When PbFCl-type zirconium oxysulfide is calculated with r²SCAN, the lattice parameter a is 3.601 Å, the lattice parameter c is 6.376 Å, the crystal density is 5.596 g/cm^3 and the average nearest-neighbor distance ⟨d$_{NN}$⟩ is 2.381 Å. Experiment gives ZrOS (phase not stated) a density of 4.87 g/cm³.

When C18H10Cl2 (P-1) (at 6 GPa) is calculated with r2SCAN+D3(BJ), the lattice parameter a is 3.369 Å, the lattice constant b is 8.090 Å, the lattice parameter c is 18.61 Å, the crystal density is 1.967 g/cm^3, the average nearest-neighbor distance ⟨d$_{NN}$⟩ is 1.203 Å and the minimum distance from H to its nearest neighbors is 1.077 Å. In the lab, C18H10Cl2 (P-1) shows a = 3.861, b = 8.664, c = 19.686 Å (single crystal, 293 K, single-crystal X-ray diffraction, on the paper's own axes).

When RuRh$_{2}$NiAl$_{4}$ (P4mm) is calculated with r²SCAN, the lattice parameter a is 2.978 Å and the lattice parameter c is 11.62 Å.

We ran r²SCAN on silver indium telluride (I$\bar{4}$2m) (biaxially strained by +1% in the (110) plane) and found that its lattice parameter a is 6.389 Å, its lattice parameter c is 14.01 Å, its crystal density is 5.551 g/cm^3, its average nearest-neighbor distance ⟨d$_{NN}$⟩ is 2.687 Å, its minimum distance from In to its nearest neighbors is 2.859 Å and its longest In–neighbour distance in the first coordination sphere is 2.868 Å. In the lab, unstrained AgInTe2 (chalcopyrite, I-42d) shows a density of 6.08 g/cm³.

We ran r²SCAN on Sc$_{6}$Al$_{2}$O (Fm$\bar{3}$m) and found that its lattice parameter a is 8.828 Å, its crystal density is 3.279 g/cm^3 and its average nearest-neighbor distance ⟨d$_{NN}$⟩ is 2.395 Å.

When MgZn$_{3}$Te$_{4}$ (P$\bar{4}$m2) is calculated with PBEsol, the lattice parameter a is 4.345 Å, the lattice parameter c is 12.40 Å, the crystal density is 5.186 g/cm^3 and the average nearest-neighbor distance ⟨d$_{NN}$⟩ is 2.653 Å.

When alpha-rubidium azide (I4/mcm) is calculated with r²SCAN, the lattice parameter a is 6.306 Å and the lattice parameter c is 7.453 Å. When it is measured, a = 6.36 Å (tetragonal).

When P on the Te site (PTe) (next to 4 Hg) in Hg$_{3}$ZnSeTe$_{3}$ (R3m) (1 of 12 replaced) is calculated with r²SCAN, the lattice parameter a is 4.453 Å, the lattice parameter c is 43.97 Å, the average of the 4 shortest interatomic distances from the doping site is 2.461 Å and the volume change per atom is -2.582 %.

We ran r²SCAN on Ta$_{3}$W (Immm) and found that its lattice parameter a is 3.256 Å, its lattice constant b is 4.626 Å, its lattice parameter c is 9.261 Å, its crystal density is 17.30 g/cm^3 and its average nearest-neighbor distance ⟨d$_{NN}$⟩ is 2.778 Å.

We ran r²SCAN on La$_{2}$Cu$_{2}$O$_{5}$ (Pbam) (biaxially strained by +1.6% in the (100) plane) and found that its lattice parameter a is 5.350 Å, its lattice constant b is 10.67 Å, its lattice parameter c is 3.957 Å, its crystal density is 7.129 g/cm^3, its average nearest-neighbor distance ⟨d$_{NN}$⟩ is 2.035 Å and its minimum distance from Cu to its nearest neighbors is 1.890 Å. Experiment gives La2Cu2O5 (Pbam) a = 5.546, b = 10.472, c = 3.88 Å (296 K, diffraction, on the paper's own axes).

When SrMg2Ir4Si4 (I-42m) (at 7.5 GPa) is calculated with r²SCAN, the lattice parameter a is 6.865 Å, the lattice parameter c is 7.987 Å, the crystal density is 8.977 g/cm^3, the average nearest-neighbor distance ⟨d$_{NN}$⟩ is 2.421 Å, the minimum distance from Mg to its nearest neighbors is 2.775 Å and the longest Mg–neighbour distance in the first coordination sphere is 2.888 Å.

When pyrope garnet Mg$_{3}$Al$_{2}$Si$_{3}$O$_{12}$ is calculated with PBEsol, the lattice parameter a is 11.467 Å. In the lab, it shows a = 11.459 Å (pyrope, synthetic end member).

We ran r²SCAN on Ru$_{4}$CuAl$_{5}$ (P4/mmm) and found that its lattice parameter a is 3.014 Å, its lattice parameter c is 14.56 Å, its crystal density is 7.565 g/cm^3, its average nearest-neighbor distance ⟨d$_{NN}$⟩ is 2.556 Å, its minimum distance from Cu to its nearest neighbors is 2.609 Å and its longest Cu–neighbour distance in the first coordination sphere is 3.014 Å.

We ran HSE06 on Ag2CdSnSe4 (I-42m) and found that its lattice parameter a is 6.019 Å and its lattice parameter c is 12.49 Å.

We ran HSE06+D3 on C$_{6}$H$_{5}$FN$_{2}$O$_{2}$ (P2$_{1}$/c) and found that its lattice parameter a is 5.630 Å, its lattice constant b is 15.50 Å, its lattice parameter c is 7.188 Å, its crystal density is 1.666 g/cm^3, its average nearest-neighbor distance ⟨d$_{NN}$⟩ is 1.179 Å and its conventional unit-cell parameter β is 97.06 deg. In experiments on it, a = 5.657, b = 15.482, c = 7.165 Å (single crystal, 120 K, single-crystal X-ray diffraction, on the paper's own axes).

When As substituting for S in MgCu2SiS2Se2 (C2) (1 in 8) is calculated with r²SCAN, the lattice parameter a is 11.95 Å, the lattice constant b is 5.535 Å, the lattice parameter c is 5.542 Å, the average of the 4 shortest interatomic distances from the doping site is 2.378 Å and the volume change per atom is 1.109 %.

When S on the Cl site (SCl) in Rb$_{2}$KRhCl$_{6}$ (P$\bar{3}$m1) (1 of 18 replaced) is calculated with HSE06, the lattice parameter a is 7.219 Å, the lattice parameter c is 7.647 Å, the mean dopant–nearest-neighbour distance is 2.230 Å and the volume change per atom is 0.638 %.

We ran r²SCAN on NiAg$_{2}$Cu$_{4}$ (R3m) (5 GPa) and found that its lattice parameter a is 2.639 Å, its lattice parameter c is 44.20 Å, its crystal density is 9.878 g/cm^3, its average nearest-neighbor distance ⟨d$_{NN}$⟩ is 2.516 Å, its minimum distance from Ni to its nearest neighbors is 2.447 Å and its longest Ni–neighbour distance in the first coordination sphere is 2.673 Å.

When LiMgVO$_{4}$ (Cmcm) is calculated with HSE06+D3, the lattice parameter a is 5.566 Å, the lattice constant b is 8.479 Å and the lattice parameter c is 6.139 Å. Measurements on it find a = 5.628, b = 8.612, c = 6.238 Å (293 K, diffraction, on the paper's own axes).

When Hf$_{4}$TiS$_{4}$Se$_{6}$ (P3m1) is calculated with rev-vdW-DF2, the lattice parameter a is 3.646 Å, the lattice parameter c is 30.05 Å, the crystal density is 6.546 g/cm^3 and the average nearest-neighbor distance ⟨d$_{NN}$⟩ is 2.590 Å.

When Eu$_{3}$GaO$_{6}$ (Cmc2$_{1}$) is calculated with PBEsol, the lattice parameter a is 8.975 Å, the lattice constant b is 11.28 Å and the lattice parameter c is 5.460 Å. In the lab, it shows a = 9.028, b = 11.342, c = 5.495 Å (diffraction, on the paper's own axes).

When S on the Se site (SSe) (site 1 of 4) in In$_{3}$GaSe$_{4}$ (P$\bar{6}$m2) (1 of 24 replaced) is calculated with r2SCAN+D3(BJ), the lattice parameter a is 3.943 Å, the lattice parameter c is 33.52 Å, the average of the 3 shortest interatomic distances from the doping site is 2.408 Å and the volume change per atom is -0.465 %.

We ran HSE06 on LiAlSe2 (I-42d) and found that its lattice parameter a is 5.863 Å, its lattice parameter c is 10.77 Å, its crystal density is 3.444 g/cm^3 and its average nearest-neighbor distance ⟨d$_{NN}$⟩ is 2.433 Å.

We ran HSE06 on YScO$_{4}$ (Cm) and found that its lattice parameter a is 6.683 Å, its lattice constant b is 3.542 Å, its lattice parameter c is 5.943 Å, its crystal density is 4.697 g/cm^3, its average nearest-neighbor distance ⟨d$_{NN}$⟩ is 1.909 Å and its conventional unit-cell parameter β is 95.91 deg.